Calculated properties

Task: estimate the r2SCAN+D3(BJ) result for Al₆Se₅S (space group P3m1, #156) (ε_biax = +1.5% in the (0001) plane).
Answer: volume 24.8 Å³ per atom

Q: What does r²SCAN give for CaRuGe₂ (space group Cmcm, #63) (ISPIN = 1)?
A: The volume is 19.8 Å³ per atom.

Task: estimate the HSE06 result for Ba₄CuAuAs₂ (space group P4/mmm, #123).
Answer: volume 31.6 Å³ per atom

Q: What does r2SCAN+U give for Cs₂KV₃F₁₂ (space group P1̄, #2)?
A: The volume is 16.8 Å³ per atom.

Q: What does r²SCAN give for Ag₅AuF₂ (space group I4/mmm, #139)?
A: The volume is 15.2 Å³ per atom.

Task: estimate the r²SCAN result for Hf₃Mn₂Zn (space group P4/mmm, #123).
Answer: volume 17.6 Å³ per atom

Q: What does HSE06 give for NbVF₆ (space group I4/mmm, #139)?
A: The volume is 16.5 Å³ per atom.

Q: What does HSE06 give for ordered PbGe₀.₆Si₀.₄ (space group R3m, #160)?
A: The volume is 28.5 Å³ per atom.

Task: estimate the r²SCAN result for PuClF2 (space group Cmcm).
Answer: volume 17.7 Å³ per atom

Task: estimate the r²SCAN result for CaBi2NpO8 (space group Cmmm).
Answer: volume 15.1 Å³ per atom

Q: What does LDA give for CoPt2NiSi2 (space group R3m) (+1.5% biaxial strain in the (0001) plane)?
A: The volume is 13.3 Å³ per atom.

Q: What does r2SCAN+rVV10 give for a chemically disordered alloy of ZnTe₀.₂₄₄S₀.₇₅₆ (space group F4̄3m, #216)?
A: The volume is 21.2 Å³ per atom.

Task: estimate the GGA-PBEsol result for FeCoPtNi (space group P2/m, #10) (ε_biax = +1% in the (100) plane).
Answer: volume 12.1 Å³ per atom

Q: What does TPSS give for MgTaPt₂ (space group P4/mmm, #123)?
A: The volume is 16.0 Å³ per atom.

Q: What does rigid-ion Morse (force field) give for zinc orthogermanate (space group I4̄2d, #122) (P = 2.5 GPa)?
A: The volume is 11.8 Å³ per atom.
Measurements on Zn2GeO4 (R-3) at ambient pressure find a volume of 13.41 Å³/atom (diffraction).

Task: estimate the SevenNet-0 (machine-learned potential) result for MgCd₂HgTe₄ (space group P3m1, #156) (ordered P3m1 structure with 40% unlike-atom pairs).
Answer: volume 36.1 Å³ per atom

Task: estimate the PET-OMat-S (machine-learned potential) result for RhPtNi2Cu4 (space group Fmm2).
Answer: volume 12.4 Å³ per atom

Task: estimate the GGA-PBEsol result for SrRu₂GeP (space group I4mm, #107).
Answer: volume 17.8 Å³ per atom

Task: estimate the r2SCAN+U result for PuBO₃ (space group P2₁/m, #11).
Answer: volume 12.2 Å³ per atom

Task: estimate the rVV10 result for Sn₃S₅Se (space group P31m, #157).
Answer: volume 24.2 Å³ per atom

Task: estimate the r²SCAN result for CaZnUO₅ (space group I4/mmm, #139).
Answer: volume 15.5 Å³ per atom

Q: What does r2SCAN+U give for Mn₂InTaO₆ (space group R3, #146)?
A: The volume is 11.9 Å³ per atom.

Q: What does MS2 give for Rb₂Cu₂TiS₄ (space group P4₂/mcm, #132)?
A: The volume is 22.9 Å³ per atom.
Experiment gives Rb2Cu2TiS4 (P42/mcm) a volume of 22.95 Å³/atom (153 K, diffraction).

Q: What does HSE06 give for Ta₂AlC MAX phase (P = 5 GPa)?
A: The volume is 13.9 Å³ per atom.

Task: estimate the r2SCAN+U result for CaLa₃Co₂O₈ (space group Cm, #8).
Answer: volume 13.2 Å³ per atom

Q: What does vdW-DF2 give for GaAl₃Sb₂As₂ (space group Pmm2, #25)?
A: The volume is 28.6 Å³ per atom.

Q: What does CHGNet 0.3.0 (machine-learned potential) give for Na₂InBiI₆ (space group R3, #146) (ε_biax = -1% in the (0001) plane)?
A: The volume is 43.5 Å³ per atom.

Task: estimate the r2SCAN+rVV10 result for AgIn₃As₂Se₂ (space group P4̄m2, #115).
Answer: volume 27.9 Å³ per atom

Task: estimate the GGA-PBEsol result for Sr₂ScNbO₆ (space group Fm3̄m, #225).
Answer: volume 13.1 Å³ per atom

Q: What does GFN1-xTB (tight binding) give for Ti₂SnPtS₈ (space group P3m1, #156) (remark: doubtful: it relaxed to a cell whose proportions differ from the given one's by over 8%)?
A: The volume is 17.1 Å³ per atom.

Task: estimate the MS-PBEl result for MoPt₂ (space group Immm, #71) (ε_biax = -2% in the (010) plane).
Answer: volume 14.5 Å³ per atom
Experiment gives unstrained MoPt2 (Immm) a volume of 14.77 Å³/atom (diffraction).

Task: estimate the r²SCAN result for Ca6Cu2Sn7 (space group C2/m).
Answer: volume 26.6 Å³ per atom
In the lab, it shows a volume of 26.78 Å³/atom (293 K, diffraction).